According to a Pourbaix diagram (r2SCAN, with tabulated energies of ions and oxides), Mg2Ni3Si in R-3m (pH: 12) has a thermodynamic driving force for aqueous decomposition at pH 12 and a potential of −0.8 V of 0.75 eV/atom, a mole fraction of constituent elements other than O and H leached or evolved as gas at −0.8 V, pH 12 of 17 % and a Pilling–Bedworth ratio for the O-containing solids formed at pH 12 and −0.8 V of 0.00.